We ran DFT-r2SCAN on Ca10Ge3Pt7 [P6_3/mcm] and found that its calculated band-gap energy is 0.00 eV.
When Hf4SSe9V [P3m1] is calculated with PBEsol+DMFT, the calculated band-gap energy is 0.00 eV.
We ran DFT-HSE06 on NiCo2O6 [C2/m] and found that its calculated band-gap energy is 2.27 eV.
When Rb2AgPS4 [P-1] is calculated with DFT-HSE06, the calculated band-gap energy is 3.43 eV. Experiment gives it a band gap of 2.6 eV (298 K, diffuse reflectance).
We ran DFT-HSE06 on Hf4NiS8 [C2/m] and found that its calculated band-gap energy is 0.00 eV.
When Mn2NbP12 [C2/c] is calculated with DFT-HSE06, the calculated band-gap energy is 0.96 eV.
When Al2MgTe4 [R-3m] is calculated with BEEF-vdW, the calculated band-gap energy is 0.64 eV.
When C6H10ClN3 [C2/c] is calculated with DFT-HSE06, the calculated band-gap energy is 4.08 eV.
We ran DFT-HSE06 on Ac3Cu2RhO9 [C2/m] and found that its calculated band-gap energy is 1.10 eV.
We ran DFT-HSE06 on CdGa2Ti [P4/mmm] and found that its calculated band-gap energy is 0.00 eV.
We ran DFT-HSE06 on KN7P4 [Pnma] and found that its calculated band-gap energy is 5.37 eV.
When Au3Ba2InSn4 [P-4m2] is calculated with DFT-r2SCAN, the calculated band-gap energy is 0.00 eV.
We ran DFT-HSE06 on Rb2Pt(OH)6 [R-3] and found that its calculated band-gap energy is 4.26 eV.
We ran DFT-HSE06 on CaI4K2 [C2/m] and found that its calculated band-gap energy is 4.60 eV.
We ran HISS on AlIn3NSb3 [Amm2] and found that its calculated band-gap energy is 0.00 eV.
We ran DD-RSH-CAM on CaF6Li2Mg [R3] and found that its calculated band-gap energy is 14.14 eV.
We ran HSE06+D3 on GeIn2S [I-42d] and found that its calculated band-gap energy is 0.81 eV.
When SeSn6Te [Pmmm] (1/1 superlattice) is calculated with DFT-HSE06, the calculated band-gap energy is 0.00 eV.
When Cu3O8P2 [P-1] is calculated with DFT-HSE06, the calculated band-gap energy is 3.76 eV.
When GaLa4Mg [Pm] is calculated with DFT-r2SCAN, the calculated band-gap energy is 0.00 eV.
We ran DFT-r2SCAN on Co3Ir [C2/m] and found that its calculated band-gap energy is 0.00 eV.
When Br2Cu2HgI2 [P1] is calculated with DFT-HSE06, the calculated band-gap energy is 1.79 eV.
When cubic CrO6SbSr2 is calculated with DFT-HSE06, the calculated band-gap energy is 3.19 eV.
When the CHf6N2(11-20) surface [P-31m] (11.1 Å thin film) is calculated with r2SCAN+SOC, the calculated band-gap energy is 0.00 eV.